Calculated properties

Ca3N2 (calcium nitride) (C2/m) by r2SCAN meta-GGA => formation energy -0.9 eV atom⁻¹; vs measured: Ca3N2 (Ia-3): formation enthalpy -103.2 kcal/mol
CuMg24Zn7Te32 (P-42m) by r²SCAN+rVV10 => formation energy -0.9 eV atom⁻¹
Hg2Zn3S4Se (Imm2) by DFT (PBEsol) => formation energy -0.5 eV atom⁻¹
In5S7 (C2/m) by r2SCAN meta-GGA => formation energy -0.7 eV atom⁻¹
Zr36TaGe17N18 (P-6m2) by r2SCAN meta-GGA => formation energy -1.3 eV atom⁻¹
V2Rh3Si (Cmmm) by r2SCAN meta-GGA => formation energy -0.6 eV atom⁻¹
Rh4NiZn (C2/m) by DFT (PBEsol) => formation energy -0.1 eV atom⁻¹
Pt2SiGe3 (Pn-3m) by rMS-RPBEl => formation energy -0.4 eV atom⁻¹
TaP (tantalum phosphide) (P-62m) by optB86b-vdW => formation energy -0.3 eV atom⁻¹
Ti8Al2BiSb (P-1) by r2SCAN meta-GGA => formation energy -0.3 eV atom⁻¹
La2Zr2O7 (Fd-3m) by rVV10 => formation energy -3.7 eV atom⁻¹; vs measured: formation enthalpy -4102 kJ/mol, or -3.865 eV/atom (powder, 298 K, high-temperature oxide melt drop solution calorimetry)
Ti3VGe2C2 (P3m1) by r2SCAN meta-GGA => formation energy -0.8 eV atom⁻¹
ordered CaIn4.5Ga0.5 (P4/mmm) by r2SCAN meta-GGA => formation energy -0.2 eV atom⁻¹
BiIn2Te4 (P4/nnc) by r²SCAN+rVV10 => formation energy -0.4 eV atom⁻¹
Ra4SiI4 (C2/m) by r²SCAN+rVV10 => formation energy -1.5 eV atom⁻¹
Sn2GeAs4 (P1) by r²SCAN+rVV10 => formation energy 0.0 eV atom⁻¹